{"compound": "Ba2AgAuIn", "space_group": "No. 59", "system": "2 + 2 superlattice", "method": "PET-MAD-S 1.6 (machine-learned potential)", "enthalpy of formation [eV/atom]": -0.57}
{"compound": "LiYTe2", "space_group": "No. 141", "method": "DFT (PBEsol)", "enthalpy of formation [eV/atom]": -1.28}
{"compound": "Bi3ScO6", "space_group": "R-3", "method": "r2SCAN meta-GGA", "enthalpy of formation [eV/atom]": -1.82}
{"compound": "TiCr2SiB4", "space_group": "No. 47", "method": "r2SCAN meta-GGA", "enthalpy of formation [eV/atom]": -0.57}
{"compound": "SnC2N2Se2", "space_group": "No. 2", "method": "r2SCAN+rVV10", "enthalpy of formation [eV/atom]": 0.22}
{"compound": "Ag3Cl2At", "space_group": "No. 44", "method": "r2SCAN meta-GGA", "enthalpy of formation [eV/atom]": -0.51}
{"compound": "Hf5BSb3", "space_group": "No. 193", "method": "r2SCAN meta-GGA", "enthalpy of formation [eV/atom]": -0.68}
{"compound": "Zn2Cd2STe3", "space_group": "Cmm2", "method": "SCAN", "remark": "doubtful: it includes the strain energy of another functional's geometry", "enthalpy of formation [eV/atom]": -0.52}
{"compound": "CaSn2Se4", "space_group": "No. 63", "method": "r2SCAN+rVV10", "enthalpy of formation [eV/atom]": -0.91}
{"compound": "FePt2Ge", "space_group": "Fm-3m", "method": "SevenNet-0 (machine-learned potential)", "enthalpy of formation [eV/atom]": -0.21}
{"compound": "Na3TiF7", "space_group": "Cm", "method": "r2SCAN meta-GGA", "enthalpy of formation [eV/atom]": -3.33}
{"compound": "Mg2CdZnS4", "space_group": "No. 8", "method": "vdW-DF3-opt1", "enthalpy of formation [eV/atom]": -1.17}
{"compound": "TlCeSe2", "space_group": "No. 166", "method": "r2SCAN+rVV10", "enthalpy of formation [eV/atom]": -1.58}
{"compound": "CsAlC2O6", "space_group": "No. 148", "method": "DFT-LDA", "remark": "doubtful: it includes the strain energy of another functional's geometry", "enthalpy of formation [eV/atom]": -2.24}
{"compound": "TaNbS4", "space_group": "No. 187", "method": "r2SCAN+rVV10", "enthalpy of formation [eV/atom]": -1.22}
{"compound": "Sc5Ga3N8", "space_group": "Pmmm", "method": "HSE06 hybrid DFT", "enthalpy of formation [eV/atom]": -1.28}
{"compound": "B33 ZrNi", "space_group": "No. 63", "system": "on the r2SCAN structure", "method": "RPA", "remark": "from hcp Zr", "enthalpy of formation [eV/atom]": -0.44, "experiment": "formation enthalpy -0.5234 eV/atom (298 K, direct synthesis calorimetry)"}
{"compound": "Ti3Nb2In2", "space_group": "C2/m", "method": "r2SCAN meta-GGA", "enthalpy of formation [eV/atom]": -0.14}
{"compound": "TbAu2Si2", "space_group": "No. 139", "method": "r2SCAN meta-GGA", "enthalpy of formation [eV/atom]": -0.61}
{"compound": "Pd3Zn", "space_group": "I4/mmm", "method": "r2SCAN meta-GGA", "enthalpy of formation [eV/atom]": -0.34}
{"compound": "LaGeTe3", "space_group": "P21/c", "method": "r2SCAN+rVV10", "enthalpy of formation [eV/atom]": -0.97}
{"compound": "C10H4Cl4N2O2", "space_group": "No. 15", "method": "r2SCAN+rVV10", "enthalpy of formation [eV/atom]": -0.19}
{"compound": "Ag2TiSnS4", "space_group": "No. 31", "method": "r2SCAN meta-GGA", "enthalpy of formation [eV/atom]": -0.68}
{"compound": "TaPt3", "space_group": "No. 221", "method": "BLYP", "enthalpy of formation [eV/atom]": -0.51}